Calculated properties

compound	space group	theory	result	lab value
tetragonal Sc2TaIr9	P4/mmm, tetragonal	r2SCAN	E above hull 9 meV per atom; cohesive energy per atom 7.37 eV per atom; N(E_F) 0.92 per eV per atom; unrenormalized Sommerfeld coefficient γ_0 25.9 mJ/(mol K²); volumetric mass density 18.5 g cm⁻³; formation enthalpy with spin-orbit coupling -0.690 eV per atom	-
Y3Co4Ge13	Pm-3n	r2SCAN	E above hull 74 meV per atom; cohesive energy per atom 4.40 eV per atom; N(E_F) 0.29 per eV per atom; unrenormalized Sommerfeld coefficient γ_0 13.8 mJ/(mol K²); volumetric mass density 7.23 g cm⁻³	-
tetragonal Mg2AuBi	P4/mmm, tetragonal	r2SCAN	E above hull 97 meV per atom; cohesive energy per atom 2.63 eV per atom; N(E_F) 0.31 per eV per atom; unrenormalized Sommerfeld coefficient γ_0 2.88 mJ/(mol K²); volumetric mass density 8.56 g cm⁻³; formation enthalpy with spin-orbit coupling -0.333 eV per atom	-
cubic TiCo10B3	Fm-3m, cubic	r2SCAN	E above hull 91 meV per atom; cohesive energy per atom 5.23 eV per atom; N(E_F) 0.75 per eV per atom; unrenormalized Sommerfeld coefficient γ_0 24.8 mJ/(mol K²); volumetric mass density 7.99 g cm⁻³	-
La3Ag2Ga	P4/mmm	r2SCAN	E above hull 20 meV per atom; cohesive energy per atom 3.78 eV per atom; N(E_F) 0.80 per eV per atom; unrenormalized Sommerfeld coefficient γ_0 11.28 mJ/(mol K²); volumetric mass density 7.08 g cm⁻³	-
Ba7Tl3O2	Cmmm	r2SCAN	E above hull 11 meV per atom; cohesive energy per atom 3.41 eV per atom; N(E_F) 0.53 per eV per atom; unrenormalized Sommerfeld coefficient γ_0 15.1 mJ/(mol K²); volumetric mass density 6.67 g cm⁻³; formation enthalpy with spin-orbit coupling -1.253 eV per atom	-
CoSn-type RhPb	-	r2SCAN	E above hull 9 meV per atom; cohesive energy per atom 4.28 eV per atom; N(E_F) 0.32 per eV per atom; unrenormalized Sommerfeld coefficient γ_0 1.52 mJ/(mol K²); volumetric mass density 12.29 g cm⁻³; formation enthalpy with spin-orbit coupling -0.116 eV per atom	formation enthalpy -33 kJ/mol (high-temperature direct synthesis calorimetry)
BaRh5Sb3	Cmcm	r2SCAN	E above hull 0.0 meV per atom; cohesive energy per atom 4.70 eV per atom; N(E_F) 0.49 per eV per atom; unrenormalized Sommerfeld coefficient γ_0 10.44 mJ/(mol K²); volumetric mass density 9.16 g cm⁻³; formation enthalpy with spin-orbit coupling -0.593 eV per atom	-
tetragonal ZrPt6In	P4/mmm, tetragonal	r2SCAN	E above hull 0.0 meV per atom; cohesive energy per atom 6.09 eV per atom; N(E_F) 0.49 per eV per atom; unrenormalized Sommerfeld coefficient γ_0 9.28 mJ/(mol K²); volumetric mass density 17.62 g cm⁻³; formation enthalpy with spin-orbit coupling -0.778 eV per atom	-
tetragonal LaHfRh	P4/nmm, tetragonal	r2SCAN	E above hull 0.0 meV per atom; cohesive energy per atom 5.89 eV per atom; N(E_F) 0.99 per eV per atom; unrenormalized Sommerfeld coefficient γ_0 6.99 mJ/(mol K²); volumetric mass density 9.58 g cm⁻³; formation enthalpy with spin-orbit coupling -0.645 eV per atom	-
Sr2La4Bi3N2	I4/mmm	r2SCAN+rVV10	E above hull 71 meV per atom; cohesive energy per atom 4.76 eV per atom; N(E_F) 0.28 per eV per atom; unrenormalized Sommerfeld coefficient γ_0 7.3 mJ/(mol K²); volumetric mass density 6.89 g cm⁻³; formation enthalpy with spin-orbit coupling -1.288 eV per atom	-
La5CeP6	C2/m	r2SCAN+rVV10	E above hull 0.0 meV per atom; cohesive energy per atom 5.70 eV per atom; N(E_F) 0.42 per eV per atom; unrenormalized Sommerfeld coefficient γ_0 11.8 mJ/(mol K²); volumetric mass density 5.18 g cm⁻³	-